Calculated properties

compound & symmetry & system & functional & remark & calculated band gap E_g [eV] & experimental value \\
\hline
Pb3S2Se & C2/c & - & HSE & - & 0.84 & - \\
Sm2USe5 & Pnma & - & HSE & 4f levels left out & 1.44 & - \\
Na2CdGeF8 & Cmmm, no. 65 & - & HSE & - & 6.32 & - \\
SiH4Se & Amm2, no. 38 & - & r²SCAN+rVV10 & - & 3.45 & - \\
Ca2MnBr6 & P-31m & - & HSE & - & 5.07 & - \\
W6MoTe14 & P6_3/m, no. 176 & - & HSE & - & 1.41 & - \\
VMo4 & C2/m, no. 12 & (010) slab, thickness t = 8.7 Å & HSEsol+SOC & - & 0.00 & - \\
ZrGaSi & Cmcm, no. 63 & - & r²SCAN & - & 0.00 & - \\
LaPS4 & P2_1/c, no. 14 & - & HSE & - & 3.14 & - \\
MnGaSe3 & C2/m & - & r²SCAN+rVV10 & - & 0.21 & - \\
bulk Janus 3R-MoSSe & - & 6 GPa & HSE06+D3(BJ) & - & 0.80 & MoSSe (P3m1): band gap 1.96 eV (film, 1 layer, 13 K, scanning tunnelling spectroscopy) \\
CuBe6AlSe8 & P-42m, no. 111 & - & HSE & - & 3.05 & - \\
FeInGaO4 & Imma & - & HSE & - & 1.24 & - \\
AgCuAlInS4 & I-4, no. 82 & - & HSE & - & 1.74 & - \\
Ba3Tl2O6 & I4/mmm, no. 139 & - & GGA-PBEsol & - & 0.00 & - \\
Al4BP4Sb & R3m, no. 160 & 3 GPa & optPBE-vdW & - & 0.00 & - \\